Compound	Symmetry	System	Theory	B0 [GPa]	measured
Rh-Cu-Al compound RhCuAl2	Fm-3m, No. 225	-	r²SCAN	173	-
Re-Co-Os compound Re4CoOs3	Amm2, No. 38	-	r²SCAN	384	-
Y-Au compound YAu8	I4/mmm, No. 139	-	r²SCAN	132	-
CuAu-ordered GaAlN2	P-4m2	-	PBEsol	194	-
antiperovskite PbCa3O	Pm-3m, No. 221	-	r²SCAN	58	-
titanium aluminum boride (Ti2AlB2)	P-6m2, No. 187	-	r²SCAN	166	-
Zn4Cs3Sb5O18	P-1, No. 2	-	r²SCAN+rVV10	65	-
V-W compound VW3	Fm-3m, No. 225	-	PBEsol	296	-
tetragonal ZrH2	-	at 10 GPa	PBEsol	178	ZrH2 (body-centred tetragonal, I4/mmm) at ambient pressure: bulk modulus 119 GPa (powder, synchrotron X-ray diffraction in diamond anvil cell)
Mg2SiSe4	Fd-3m, No. 227	-	PET-OMAD-S+D3(BJ) (machine-learned potential)	67	-
ZrHf2N4	Pm	-	PET-OMat-S (machine-learned potential)	128	-
magnesium zinc oxide (MgZn2O3)	I-4m2, No. 119	-	PBEsol	137	-